Calculated properties

## MgTe in Fm-3m
PBEsol results
atomic volume: 25.7 Å3/atom
measured: MgTe (P63mc): volume 33.00 Å³/atom (diffraction)